DFT results

famatinite Cu₃S₄Sb [I4̄2m, #121], +2.25% shear deformation between [110] and [001]; vdW-DF2; calculated band gap 0.00 eV [experiment: unstrained Cu3S4Sb (famatinite, I-42m): band gap = 0.74 eV (298 K)]
trigonal Al₂GeS₄ [P3̄m1, #164]; r2SCAN+rVV10; hole mass in the heaviest direction 18.16 mₑ; holes' distance to the next band at their edge 1.56 eV; electrons' least distance to the next band, among the states near their edge 0.08 eV; least vertical distance from the holes' band to the next, near its edge 1.25 eV
cubic BrIn [Pm3̄m, #221]; DFT-HSE06; calculated band gap 1.40 eV [experiment: BrIn (Cmcm): band gap = 2.13 eV (an indirect exciton gap, at 2 K, by wavelength-modulated absorption, on a single crystal)]
cubic BN [F4̄3m, #216]; PBEsol on HSE06 bands with spin–orbit coupling; electron mobility at 300 K (mean over directions) 1151 cm²/(V s); electron mobility at 300 K (in the strained plane, on average) 1151 cm²/(V s); electron mobility at 300 K (normal to the strained plane) 1151 cm²/(V s); hole mobility at 300 K (mean over directions) 345.2 cm²/(V s); hole mobility at 300 K (in the strained plane, on average) 345.2 cm²/(V s); hole mobility at 300 K (normal to the strained plane) 345.2 cm²/(V s) [experiment: electron mobility = 200 cm²/(V s) (zincblende, n-type, highest achieved, donor density 6e16 cm-3), hole mobility = 500 cm²/(V s) (cubic, 5e+18 carriers per cm³, Hall mobility, p-type)]
wurtzite CdSe [P6₃mc, #186], pressurized to 4 GPa; DFT-PBEsol; bulk modulus 70 GPa [experiment: CdSe (P63mc) at ambient pressure: bulk modulus = 53 GPa]
tetradymite-type Sb₂SeTe₂ [R3̄m, #166], 2D sheet, 3 layers thick; PET-MAD-S 1.6+D3(BJ) (machine-learned potential); cleavage energy 0.35 J/m²
monoclinic F₁₅Sc₃V₂ [P2/m, #10]; r2SCAN+U; formation energy -3.83 eV per atom
rhombohedral In₂Mg₃ [R3̄m, #166]; PET-OMAD-S (machine-learned potential); formation energy -0.04 eV per atom
Au [Fm-3m], at 3 GPa; vdW-DF-cx; density of states within about 0.2 eV of the Fermi level 0.275 states/eV per atom; mean Fermi velocity 13.89 10⁵ m/s
monoclinic Pt₂SSe₃ [Cm, #8], 2D sheet, 2 layers thick; DFT (LDA); cleavage energy 0.49 J/m²
orthorhombic LaRe₂Si₂ [Imma, #74]; DFT-r2SCAN; net magnetic moment 0.00 μB per atom
trigonal CV₂ [P3̄m1, #164]; PET-OMAD-S (machine-learned potential) (remark: without LO-TO splitting); highest zone-center phonon frequency 697 cm⁻¹
monoclinic AsLiO₇P₂ [P2₁, #4]; DD-r2SCANH with spin-orbit coupling; calculated band gap 8.30 eV
trigonal BNb₂ [P3̄m1, #164], at the lattice parameters of Nb₂C; DFT-r2SCAN; density of states within about 0.2 eV of the Fermi level 0.577 states/eV per atom; mean Fermi velocity 4.390 10⁵ m/s; Drude plasma energy (mean over directions) 4.903 eV; Drude plasma energy (in the basal plane) 5.396 eV; Drude plasma energy (along c) 3.726 eV; resistivity times mean free path, ρλ (mean over directions) 9.868 10⁻¹⁶ Ω m²
monoclinic PRuSe [P2₁/c, #14]; DFT-r2SCAN; calculated band gap 1.40 eV
Cu2SiSe4 [I-42m]; DFT-r2SCAN; density 5.06 g/cm³; energy above competing phases 61 meV/atom; cohesive energy 3.51 eV/atom; states at Fermi level 0.81 per eV per atom